Calculated properties

GdIrSi [Pnma, #62] by r2SCAN (remark: the magnetic order is undecided) → maximum local magnetic moment 7.08 Bohr magnetons, saturation magnetic polarisation Js 1.54 T, modulus of the electron spin polarization P(EF) 13 %, E(lowest non-FM order) − E(FM) 1 meV per magnetic atom
epsilon-FeSi [P213], at 12 GPa by PBE (remark: without LO-TO splitting) → highest Γ-point phonon frequency 500 1/cm [measured: FeSi (cubic B20, P213) at ambient pressure: highest zone-centre phonon = 454 cm⁻¹ (single crystal, 4 K, far-infrared reflectivity)]
ε-Ag3Sn by PBEsol (remark: doubtful: it includes the strain energy of another functional's geometry) → heat of formation 0.0 eV/atom [measured: formation enthalpy = -18.76 kJ/mol (298.15 K, solid-state EMF at 327-427 K)]
VNiP [F-43m], (110) surface, 3.8 Å film by PBEsol (remark: doubtful) → surface ionisation energy 4.7 eV
2H-MoSSe by GFN1-xTB (tight binding) (remark: doubtful: it relaxed to a cell whose proportions differ from the given one's by over 8%) → volume 19 A^3/atom
RbIrPbH6 [P63mc, #186] by r2SCAN → heat of formation -0.2 eV/atom
LiB6C [Amm2] by r2SCAN → heat of formation -0.3 eV/atom
InAlO3 [R3c, #161] by SevenNet-0 (machine-learned potential) → elastic modulus C44 71.95 GPa, highest phonon frequency at q = 0 for the cell used in the calculation 649.2 1/cm, Poisson's ratio (Hill) 0.284, aggregate compressional wave velocity VP 6.722 km s⁻¹, vt (polycrystal) 3.692 km s⁻¹, Debye temperature from elastic constants 558.4 K
ZrTiN2 [R-3m, #166] by PET-MAD-S 1.6 (machine-learned potential) → heat of formation -1.9 eV/atom
TiMoC [I41md, #109] by PBEsol → lowest ω_opt(Γ) (< 0 if imaginary) 182.4 1/cm, e-ph resistivity at 300 K (I ∥ ab) 65.30 uOhm cm, c-axis resistivity due to electron-phonon scattering at 300 K 100.9 uOhm cm, EPC constant λ 0.547, electron mean free path at 300 K 2.167 nm
AlB2-type TaB2 [P6/mmm, #191], -1% biaxial strain in the (11-20) plane by PBEsol → volume 9 A^3/atom [measured: unstrained TaB2 (P6/mmm): volume = 8.90 Å³/atom (diffraction)]
CdMnO2 [R-3m, #166] by r2SCAN+U → mass per unit volume 6.88 g/cm^3, decomposition energy ΔEd (compound minus competing phases) 17 meV atom⁻¹